First-principles data

With r²SCAN, we obtain for Nb₂SbO₆F (space group Imma) a net magnetic moment μ of 0.00 μB per atom.

With r²SCAN, we obtain for Li₂TeO₄ (space group P4₁22) a net magnetic moment μ of 0.00 μB per atom.

With r²SCAN+rVV10, we obtain for AgMgInS₃ (space group Cm) a net magnetic moment μ of 0.00 μB per atom.

Calculations on ReCo (space group P6̄m2) with r²SCAN yield a net magnetic moment μ of 0.00 μB per atom.

With r²SCAN+rVV10, we obtain for SnGe₂Sb (space group I4₁/a) a net magnetic moment μ of 0.00 μB per atom.

Calculations on Y₅Mg₄In (space group P4/mmm) with r²SCAN yield a net magnetic moment μ of 0.01 μB per atom.

Calculations on La₄NiGe₃ (space group Pmm2) with r²SCAN yield a net magnetic moment μ of 0.00 μB per atom.

Calculations on Ti8InSb2 (space group C2/m) with r²SCAN yield a net magnetic moment μ of 0.00 μB per atom.

Calculations on Sr₂Pt₇O₁₈ (space group P1̄) with r²SCAN yield a net magnetic moment μ of 0.15 μB per atom.

With LDA, we obtain for epsilon-Co₃N (+1.5% uniaxial strain along [0001]) a net magnetic moment μ of 0.57 μB per atom.

With r²SCAN+U, we obtain for NaUBr6 (space group C2) a net magnetic moment μ of 0.00 μB per atom.

Calculations on UPd2Al3 (space group P6/mmm) with r²SCAN yield a net magnetic moment μ of 0.00 μB per atom.

Calculations on CuMnZrS₄ (space group Imma) with r²SCAN yield a net magnetic moment μ of 0.57 μB per atom.

With HSEsol, we obtain for YRuO₃(001) surface (space group Pnma) (7.7 Å film) a net magnetic moment μ of 0.47 μB per atom.

Calculations on Cu₂PuO₂(PO₄)₂ (space group C2/m) with r²SCAN+U yield a net magnetic moment μ of 0.00 μB per atom.

In experiments on FeNi2 (alloy, Fm-3m), the saturation moment per atom is 1.444 μB (2 K, SQUID). Calculations on FeNi₂ (space group P4/mmm) with r²SCAN yield a net magnetic moment μ of 1.47 μB per atom.

With r²SCAN, we obtain for Ba5Mg (space group P4/mmm) a net magnetic moment μ of 0.01 μB per atom.

Calculations on Mn₂CrGa₃ (space group P4/mmm) with r²SCAN (remark: not the ground state) yield a net magnetic moment μ of 0.56 μB per atom.

Calculations on CoPdNi₄ (space group P3m1) (+2.4% uniaxial strain along [11-20], other dimensions held) with HISS (remark: doubtful: the cell isn't fully relaxed) yield a net magnetic moment μ of 0.97 μB per atom.

With r²SCAN, we obtain for U₂N₃H (space group C2/m) a net magnetic moment μ of 0.33 μB per atom.

Calculations on Ti₃SiN₂ (space group P6₃/mmc) with r²SCAN yield a net magnetic moment μ of 0.00 μB per atom.

With r²SCAN, we obtain for TlCuZrF7 (space group Cmcm) a net magnetic moment μ of 0.00 μB per atom.

With r²SCAN, we obtain for Ta6FeRu (space group I4/mmm) a net magnetic moment μ of 0.00 μB per atom.

With r²SCAN+U, we obtain for CaLaCrMoO₆ (space group Pc) a net magnetic moment μ of 0.10 μB per atom.